AgBaCl6La in #174 by r2SCAN meta-GGA -> heat of formation -2.4 eV/atom
Al2H3N3 in #44 by HSE06 hybrid DFT -> heat of formation -0.8 eV/atom
wurtzite indium monoantimonide in #186, input structure: wurtzite (B4) by GGA-PBEsol -> cell volume per atom 35 Å³ per atom [experimental value: InSb (F-43m): volume 34.12 Å³/atom (diffraction)]
TiTaAl6 in P4/mmm by GGA-PBE (remark: without LO-TO splitting) -> highest Γ-point phonon frequency 352 cm⁻¹
half-Heusler lithium zinc phosphide, -1.5% axial strain in the [001] direction by PBE0 -> calculated smallest direct gap 3.113 eV
HMoNbO6 in #1 by HSE06 hybrid DFT -> calculated energy gap 3.4 eV
TbHCl2 in P63/mmc by rev-vdW-DF2 (remark: 4f levels left out) -> calculated energy gap 4.1 eV
K3CoF6 in P21/c by r2SCAN+U (remark: the magnetic order is undecided) -> maximum on-site magnetic moment 3.16 μB, μ_0M_s 0.00 T, magnetic energy difference ΔE = E_other − E_FM (lowest-energy other order) 0.0 meV per magnetic atom
H4La2O2Pt in #64 by HSE06 hybrid DFT -> calculated energy gap 2.1 eV
Cd2ZnS3 in Cmc21 by HSE06 hybrid DFT -> net magnetization 0.0 μ_B/atom
lead molybdenum oxide in #141 by an optimally tuned hybrid with spin-orbit coupling -> calculated energy gap 4.3 eV
La2MgO6Ti in #14, pressurized to 12 GPa by GGA-PBEsol -> calculated energy gap 3.3 eV
praseodymium oxyselenide in #164 by GGA-PBE -> heat of formation -2.9 eV/atom
BaC4HgN4S4 in #82 by r2SCAN meta-GGA (remark: without LO-TO splitting) -> highest Γ-point phonon frequency 2139 cm⁻¹
As2Cs2Mo in #148 by r2SCAN meta-GGA -> heat of formation -0.3 eV/atom
lithium aluminium oxide in #186 by r2SCAN meta-GGA -> shear modulus 63 GPa, E 165 GPa
LiTe2Y in #166 by HSE06@PBE -> calculated energy gap 1.5 eV
ilmenite-type zinc tin trioxide by r2SCANh -> cell volume per atom 11 Å³ per atom
CaLi2Se4Zr in #5 by DD-r2SCANH with spin-orbit coupling -> calculated energy gap 2.4 eV
LiMo2O8Sc in #164 by r2SCAN meta-GGA (remark: without LO-TO splitting) -> highest Γ-point phonon frequency 1000 cm⁻¹
rock-salt CsF in Fm-3m by PBE0 -> calculated energy gap 7.9 eV [experimental value: band gap 9.9 eV (rocksalt)]
BrIMn in #17 by r2SCAN+rVV10 -> E_exfol 11.1 meV Å⁻², exfoliation energy without dispersion correction 2.0 meV Å⁻²
BaZnF4 in Cmc21 by r2SCAN, for one domain at 0 K -> magnitude of d_33 along [001] 12.5 pC/N
AgCu2Sn in #187 by GGA-PBEsol -> lattice constant a 4.085 Å, unit-cell edge length c 4.800 Å, crystal density 8.469 g/cc, mean NN distance 2.517 Å